Computed values

TiB in Cmcm was studied in r²SCAN, quasi-harmonic to first order, at constant pressure, with the electrons' part, if any, where its heat capacity at constant pressure at 300 K by r2SCAN equals 36.2 J/(mol K).
Within r²SCAN, Fr2K(CO3)2 in C2/m is found to have an energy above hull of 11 meV/atom, a states at Fermi level of 0.84 per eV per atom, an unenhanced Sommerfeld coefficient of 21.8 mJ/(mol K²), a density of 4.85 g/cm³ and a formation energy with spin-orbit coupling of -1.705 eV/atom.
As measured, CeRhAl4Si2 (P4/mmm) has a Sommerfeld coefficient of 200 mJ/(mol K²) (down to 0.1 K, from the heat capacity). Within r²SCAN, CeRhAl4Si2 in P4/mmm is found to have an energy above hull of 0.0 meV/atom, a cohesive energy of 4.81 eV/atom, a states at Fermi level of 0.36 per eV per atom, an unenhanced Sommerfeld coefficient of 6.80 mJ/(mol K²) and a density of 4.74 g/cm³.
Within r²SCAN, NpP in Fm-3m is found to have an energy above hull of 0.0 meV/atom, a cohesive energy of 5.37 eV/atom, a states at Fermi level of 0.35 per eV per atom, an unenhanced Sommerfeld coefficient of 1.64 mJ/(mol K²), a density of 9.32 g/cm³ and a formation energy with spin-orbit coupling of -1.451 eV/atom.